| formula | unit cell volume [Å³], measured |
|---|---|
| Mg3P2 (Mn2O3 type, Ia-3, 80 atoms per cell) | 1732 |
| BiH14C5N2Cl5 (P212121, Z = 4, 293 K, diffraction) | 1372 |
| TmPt2 (MgCu2 type (C15), Fd-3m, 24 atoms per cell) | 431.4 |
| CdTeMoO6 (P-421m, 18 atoms per cell, powder X-ray diffraction) | 252.9 |
| HfRe2 (C14, P63/mmc, Z = 4) | 206.2 |
| NiBiSe (P213, 12 atoms per cell) | 239.9 |
| TlI (CsCl type, Pm-3m, Z = 1) | 73.03 |
| Ba2CaMoO6 (Fm-3m, 40 atoms per cell) | 587.6 |
| Zr6Ag7F31 (R-3, hexagonal axes, 132 atoms per cell, diffraction) | 1664 |
| Li2GeTeO6 (R3, hexagonal axes, Z = 3, single crystal, 273 K, single-crystal X-ray diffraction) | 309.9 |
| YbMnO3 (P63cm, 30 atoms per cell, 293 K, diffraction) | 361 |
| BaHgSe2 (Pmc21, 16 atoms per cell, 153 K, diffraction) | 492.2 |
| PdTe2 (merenskyite, P-3m1, Z = 1) | 72.41 |
| ZrNi3 (P63/mmc, 8 atoms per cell, diffraction) | 106.2 |
| C9H9N2O2 (P-1, Z = 2, 120 K, diffraction) | 416.2 |
| Cs2UPt3S6 (Fmmm, 96 atoms per cell, 101 K, diffraction) | 2482 |